Computed values

| Compound | Symmetry | System | Functional | Remark | Result | expt. |
|---|---|---|---|---|---|---|
| CrSbTe | P213 | - | DFT-r2SCAN | - | effective density of valence states at 300 K 7.7e+19 per cm³; distance to the next valence band of its spin 0.20 eV; distance to the valence top of the other spin 0.03 eV | - |
| ScC | P-62m, #189 | - | anisotropic Eliashberg theory in r²SCAN | - | superconducting temperature by anisotropic Eliashberg theory in r2SCAN 0.5 K | - |
| Re on top of Ge(100) | - | - | r²SCAN with HSE06 band edges | - | electron barrier 0.590 eV; hole barrier 0.0631 eV | - |
| YFe₄B₂ | Cmmm, #65 | - | DFT-r2SCAN | - | plasma frequency 3.68 eV; rms Fermi velocity 4.28 ×10⁵ m/s; resistivity times mean free path 17.4 ×10⁻¹⁶ Ω m²; lowest plasma frequency 3.11 eV; highest plasma frequency 3.98 eV; resistivity times mean free path along best axis 15.3 ×10⁻¹⁶ Ω m² | - |
| Ba2YCu2CoO7 | Pmmm | (011) surface, ending in CuO over Ba | DFT-r2SCAN | - | work function 3.2 eV | - |
| Ca₂Cu₃Ga₆ | P-62m, #189 | - | DFT-r2SCAN | - | width of hyperbolic range 0.00 eV; mean interband ε2 from 800 to 2500 nm 54 | - |
| Co3Se4O10Cl2 | C2/m | - | r²SCAN+U | - | isochoric specific heat at 298 K 0.521 J/(g K) | - |
| PbPu2O6 | C2/m | - | DFT-r2SCAN | - | computed band gap 1.2 eV | - |
| ZnBeS₂ | P-4m2, #115 | - | DFT-r2SCAN | signs depend on the cell's orientation | piezoelectric strain coefficient (d15) 0.5 pC/N; piezoelectric strain coefficient (d31) 0.1 pC/N | - |
| ScCo₃Ga₂ | P6/mmm, #191 | - | DFT-r2SCAN | - | nearest neighbours (Co–Co) 2.36 Å; nearest neighbours (Co–Ga) 2.43 Å; nearest neighbours (Sc–Co) 2.72 Å; nearest neighbours (Sc–Ga) 2.95 Å | - |
| PbHoCuSe3 | Pnma | - | DFT-r2SCAN | - | elastic constant (C44) 33.1 GPa; elastic constant (C55) 15.2 GPa; elastic constant (C66) 26.1 GPa | - |
| LiNiPO4 | Pnma | - | DFT-HSE06 | - | computed least direct gap 5.63 eV; density 3.87 g/cm³; energy above competing phases -7 meV/atom | optical gap = 5.1 eV (powder, main absorption edge in diffuse reflectance) |
| V₂(OH)₂BrCl | P3m1, #156 | - | r²SCAN+U+rVV10 | - | quadrupole coupling size (Cl) 3.78 MHz; highest NQR line (Cl) 1.91 MHz | - |
| KPH₂ | Imm2, #44 | - | DFT-HSE06 | - | lowest optical phonon at the zone centre (negative if imaginary) 95.44 cm⁻¹ | - |
| tetragonal PbTiO₃ | - | - | DFT-PBEsol | - | computed band gap 1.7 eV | - |
| Ru₂Ni₂Cu | P-3m1, #164 | - | PBEsol+DMFT | - | largest lasting moment of a d shell in the paramagnet 0.169 μB; largest instantaneous moment of a d shell 1.565 μB; mass enhancement of the quasiparticles 1.505 | - |
| GaPbIO6 | P312 | - | SCAN | - | formation energy -1.2 eV per atom | - |
| Rb₂Hg₃Se₄ | Ibam, #72 | - | r²SCAN+rVV10 | - | energy above hull 0.0 meV/atom; cohesive energy 2.35 eV/atom; density 6.64 g/cm³; formation energy with spin-orbit coupling -0.721 eV/atom | - |
| BaFeRhAs2 | I-4m2 | - | DFT-r2SCAN | - | Neel temperature 254 K; mean field temperature 539 K; Curie Weiss temperature -770 K; magnon bandwidth 112 meV; fastest magnon speed 60 km/s | - |
| KAuBrCl2 | C2/m | - | r²SCAN + spin-orbit coupling | - | r2SCAN gap with the coupling 0.79 eV | - |
| MnNi₇ | Fm-3m, #225 | (001) in-plane biaxial strain of -1.5% | DFT-r2SCAN | - | lowest optical phonon at the zone centre (negative if imaginary) 136.6 cm⁻¹ | - |
| C₂N₂Te₄ | P2₁/c, #14 | - | HSE06+D3(BJ) | doubtful: it includes the strain energy of another functional's geometry | formation energy 0.6 eV per atom | - |
| MgCl₂·2H₂O | C2/m, #12 | - | r²SCAN+rVV10 | - | isochoric specific heat at 298 K 1.10 J/(g K) | - |
| La₂Pd₂O₅ | P4₂/m, #84 | Mg_La | DFT-HSE06 | further charges may be stable | transition level above valence band (0/-1) 0.49 eV; transition level below conduction band (0/-1) 2.39 eV | - |
| Mg₄Te₃S | Pmn2₁, #31 | Sᵢ | DD-RSH-CAM | - | transition level above valence band (+1/0) 0.85 eV; transition level below conduction band (+1/0) 3.18 eV; transition level above valence band (0/-2) 2.52 eV; transition level below conduction band (0/-2) 1.51 eV | - |
| Zr₆FeSi₂ | P-62m, #189 | - | r²SCAN + spin-orbit coupling | - | orbital moments (spins along a, Fe) 0.031 μB | - |
| Nb₃Rh₄Pd | Pmma, #51 | - | DFT-r2SCAN | - | formation energy -0.4 eV per atom | - |
| LaRuCoAs2 | I-4m2 | on the lattice of SrRuCoAs2 | DFT-r2SCAN | - | density of states within about 0.2 eV of the Fermi level 0.479 states/eV per atom; Drude plasma energy (mean over directions) 3.567 eV; Drude plasma energy (in the basal plane) 3.311 eV; Drude plasma energy (along c) 4.029 eV; resistivity times mean free path, ρλ (mean over directions) 18.30 10⁻¹⁶ Ω m²; resistivity times mean free path, ρλ (in the basal plane) 22.49 10⁻¹⁶ Ω m² | - |
| Ho₄Co₃Ga₁₆ | P4/mmm, #123 | - | DFT-r2SCAN | - | states at the Fermi level 0.16 per eV per atom | - |
| zircon-type ZrSiO₄ | - | P_Si-V_Si associate | DFT-HSE06 | the host may rearrange around P_Si–v_Si(+3); P_Si–v_Si(+3) has rearranged away from the named sites; the host may rearrange around P_Si–v_Si(+2); P_Si–v_Si can rearrange into a lower defect; a lower state of P_Si–v_Si(+2) may be missing; a lower state of P_Si–v_Si(+3) may be missing | transition level above valence band (+3/+2) 0.70 eV; transition level below conduction band (+3/+2) 5.75 eV | - |
| SnGeTe₂ | - | ultrathin sheet, two monolayers stacked with a 180° twist, tin above deeper-lying tellurium | rev-vdW-DF2 | doubtful | work function 5.0 eV | - |
| N substituting for Ge or Si at the Si₀.₇₅Ge₀.₂₅/Si(001) heterointerface | - | incorporated dose: 1.69x10^14 at/cm2 | DFT-r2SCAN | another sort of site lies lower; the alloy is an ordered stand-in; a nearly equal site gives another shift | energy relative to the main interface site (in place of Ge, in the interior of Si0.75Ge0.25) 0.02 eV | - |